Computed values

r²SCAN+rVV10 gives CdCu$_{2}$S$_{3}$SeSn (Cm) a formation energy of -0.50 eV per atom.
r²SCAN+rVV10 predicts that C$_{26}$H$_{38}$Cl$_{2}$N$_{2}$O$_{4}$Ru$_{2}$ (P$\bar{1}$) has an E above hull of 161 meV/atom, a cohesion energy of 4.63 eV per atom and a density of 1.77 g cm⁻³.
r²SCAN+rVV10 gives a (10$\bar{1}$3) slab of cadmium selenide (P6$_{2}$22) a γ$_{surf}$ of 0.52 J/m^2.
r²SCAN+rVV10 predicts that SeTe$_{7}$V$_{3}$W (R3m) has a D(E$_{F}$) with spin-orbit interaction of 0.12 per eV per atom.
N12 gives MnCo4Ni (P2/m) (remark: doubtful: it includes the strain energy of another functional's geometry) a formation energy of 0.07 eV per atom.
r²SCAN shifted to the HSE06 gap gives Lu$_{2}$S$_{4}$Sr (Pnma) a refractive index along the a axis at 589 nm of 2.42, a refractive index at 589 nm for light polarized along b of 2.49 and a c-axis refractive index at 589 nm of 2.47.
r²SCAN gives O$_{6}$SbSrV (P$\bar{1}$) (ordered P$\bar{1}$ structure with 67% unlike-atom pairs) a photon energy at which the absorption coefficient reaches 10 μm⁻¹ of 2.910 eV, a R(589 nm) of 16.33 %, a refractive index at a wavelength of 589 nm of 2.357, an optical extinction coefficient at a wavelength of 589 nm of 0.007 and a refractive index at a wavelength of 193 nm of 1.894.
r²SCAN predicts that Sr3Al2Si3O12 (Ia-3d) has a V/N of 11.2 A^3/atom. When it is measured, the volume is 10.96 Å³/atom (diffraction).
MACE-MPA-0 (machine-learned potential) predicts that Al$_{2}$N$_{2}$Ti$_{3}$V (P$\bar{6}$m2) has a V/N of 12.8 A^3/atom.
r²SCAN with HSE06 band edges predicts that Na$_{\mathrm{Au}}$ in AuI$_{4}$NaO$_{12}$ (P1) (remark: further charges may be stable) has a transition level ε(2−/0) measured from the VBM of 1.95 eV and a transition level ε(2−/0) measured down from the CBM of 1.64 eV.
HISS gives the (010) surface of Li5NBr2 (Immm) (12.0 Å film) a computed bandgap energy of 2.50 eV.
r²SCAN gives boron selenide (Cmc2$_{1}$) a lowest q = 0 optical phonon frequency ν$_{opt}$ (minus sign if imaginary) of 95.57 cm^-1, an average high-frequency dielectric constant of 7.811 and a mean long-wavelength refractive index of 2.795.
r²SCAN predicts that NdOSbZn (P4/nmm) (remark: 4f levels left out) has an E above hull of 0.0 meV/atom, a density of 6.93 g cm⁻³ and a formation energy per atom including spin-orbit coupling of -1.841 eV per atom.
HSE predicts that C$_{2}$HfTi$_{2}$ (Immm) has a computed bandgap energy of 0.00 eV.
r²SCAN+rVV10 predicts that C$_{10}$H$_{16}$O$_{4}$S$_{2}$ (P$\bar{1}$) has a m$_{e}$* (13° from [1$\bar{1}$$\bar{1}$]) of 1.8 m₀, a m$_{e}$* (17° from [1$\bar{1}$1]) of 6.9 m₀ and a m$_{e}$* (16° from [11$\bar{1}$]) of 8.8 m₀.
r²SCAN predicts that SrMgH4 (Cmc21) has an E above hull of 0.0 meV/atom, a cohesion energy of 2.63 eV per atom and a density of 2.59 g cm⁻³.
r²SCAN+rVV10 gives AsBiSr$_{2}$Zn (Cmc2$_{1}$) (temp. 300 K) a wavenumber below which vibrational modes carry 50% of the heat current of 34 cm^-1 and a wavenumber below which vibrational modes carry 90% of the heat current of 98 cm^-1.
r²SCAN gives MnTh2N3 (Immm) a maximum spin moment within an atomic sphere of 2.39 μ_B.
r²SCAN predicts that a neutral Pt vacancy in Pt9Ga3B4 (P-62c) (site 12i at 0.18 0.73 0.02, Pt-rich) has a defect formation energy of 1.44 eV.
r²SCAN+rVV10 predicts that a film of tetragonal TiAl(101) on orthorhombic Hf$_{3}$AlN(001) has a separation work of 3.23 J/m^2, a minimum atom–atom distance between film and substrate of 2.56 Å and a contact potential across the interface of 0.387 eV.
HSE predicts that V$_{\mathrm{Ti}}^{0}$ (site 1 of 3) in OTi$_{5}$ (C2/c) (Ti-rich limit, 36-atom supercell) (remark: doubtful: it includes the strain energy of another functional's geometry) has a defect formation energy of 2.88 eV.
r²SCAN gives CuO$_{8}$V$_{3}$ (Cm) a spin polarisation at the Fermi level of -100 %.
r²SCAN predicts that CuGa$_{4}$Pt (P4/mmm) has a hyperbolic window width of 0.00 eV and a ⟨ε$_{2}$^inter⟩ (800–2500 nm) of 35.
OFR2 gives AlLaRu (C2/m) (remark: doubtful: it includes the strain energy of another functional's geometry) a formation energy of -0.47 eV per atom.
r²SCAN+U gives NiO$_{4}$Pt (Cmmm) (temp. 600 K) a phonon thermal conductivity in the a direction inside one 100 nm grain of 7.3 W/(m·K), a phonon thermal conductivity in the b direction inside one 100 nm grain of 3.9 W/(m·K) and a single-grain lattice thermal conductivity κ$_{l}$ (c axis, 100 nm grain) of 23 W/(m·K).
r²SCAN+rVV10 predicts that a disordered solid solution of Pt$_{x}$Ir$_{1-x}$S$_{2}$ (x = 0.857) (P$\bar{3}$m1) has a mixing energy of -1.8 meV/atom, an interaction parameter Ω of -0.044 eV per shared site, a net spin moment m$_{s}$ of 0.00 μ_B/atom, a density of 8.03 g cm⁻³ and a V/V$_{Vegard}$ − 1 of -3.4 %.
r²SCAN predicts that Pt$_{4}$Rh$_{4}$W (P1) has a worst-axis ρ$_{0λ}$ of 13.6 ×10⁻¹⁶ Ω m².
rVV10 predicts that Mo$_{2}$SSe$_{2}$Te (R3m) (-2.4% (0001) biaxial strain) has a lowest q = 0 optical phonon frequency ν$_{opt}$ (minus sign if imaginary) of 25.10 cm^-1.
r²SCAN predicts that Hf$_{4}$MoZn$_{3}$ (P4/mmm) has a modulus of rigidity of 59.3 GPa, an E of 154 GPa, a Poisson's ratio (μ) of 0.30, a density of 11.6 g cm⁻³, an incompressibility K of 129 GPa and a universal anisotropy factor A$_{U}$ of 0.56.
r²SCAN predicts that NaClO4·H2O (C2/c) has a static dielectric constant ε$_{0}$ of 4.8.
optB88-vdW predicts that CaGe$_{2}$MgPt (I$\bar{4}$m2) has a mean density of states in a window of roughly ±0.2 eV centred on E$_{F}$ of 0.323 states/eV per atom.
HSE gives N$_{\mathrm{O}}$ in In$_{2}$MoO$_{10}$Te$_{2}$ (P2$_{1}$/c) (4e (0.08, 0.05, 0.33)) an acceptor ionization energy (−/0) of 1.46 eV and a transition level ε(−/0) measured down from the CBM of 2.46 eV.